At the r2SCAN meta-GGA level, SrCuAlGe2 in I-4m2 shows a DOS at the Fermi level of 0.30 per eV per atom.
According to HISS, RuCo2Ni2 in C2/m has a total magnetic moment per atom of 1.48 μB/atom.
According to r2SCAN meta-GGA, PdGaF6 in P-1 has an elastic constant C44 of 55.9 GPa, an elastic constant C55 of 57.4 GPa, an elastic constant C66 of 37.7 GPa, an elastic constant C14 of 26.5 GPa, an elastic constant C15 of -6.9 GPa and an elastic constant C16 of 5.5 GPa.
According to r2SCAN meta-GGA, Dy2OS2 in Pnma (at 300 K) has a median vg of heat-carrying phonons along the direction of lowest κ of 1.8 km/s and a κ-weighted median phonon lifetime for transport along the least conductive direction of 34 ps.
According to r2SCAN meta-GGA, monoclinic ScOF in P21/c has an electron effective mass m* of 3.40 m₀.
At the r2SCAN meta-GGA level, glassy Si23.1Y16.7O37.9N22.3 (remark: a learned potential made the glass) shows a ΔE_form of -2.566 eV per atom.
According to r2SCAN+rVV10, Ca4MgSe5 in R-3m has a formation energy per atom of -2.15 eV per atom.
At the HSE06 hybrid DFT level, CuHg2InS4 in Cm (-1.2% biaxial strain in the (100) plane) shows a calculated band gap Eg of 0.67 eV.
According to rVV10, C20H18 in C2 (+1.2% biaxial strain in the (001) plane) has a mean atomic volume of 8.8 A^3/atom. Experiment gives unstrained C20H18 (C2) a volume of 9.16 Å³/atom (130 K, diffraction).
At the r2SCAN+rVV10 level, P-3m1 Sb2Te(0001) on Pnma Ca3SiO(110) shows a minimum atom–atom distance between film and substrate of 2.58 Å and an interfacial dipole of 1.84 eV.
At the r2SCAN meta-GGA level, zinc orthostannate (Zn2SnO4) in Cmmm shows an rms displacement u_rms of Zn along [100] at T = 298 K of 0.104 Å, an rms displacement of Zn along the b axis at 298 K of 0.071 Å, a root mean square atomic displacement (Zn, ∥ c, 298 K) of 0.079 Å, an rms displacement u_rms of Sn along [100] at T = 298 K of 0.070 Å, an rms displacement of Sn along the b axis at 298 K of 0.060 Å and a root mean square atomic displacement (Sn, ∥ c, 298 K) of 0.058 Å.
At the DFT (PBEsol) level, GdCuSTe in R-3m (-1% uniaxial strain along [0001]) shows a hole conductivity effective mass (directional harmonic mean) of 0.595 m₀, a largest atomic spin magnetic moment of 6.749 μ_B, an energy difference ΔE with respect to the unstrained lattice of 0.543 meV/atom and a stress along the uniaxial loading direction (positive for tension) of -0.681 GPa.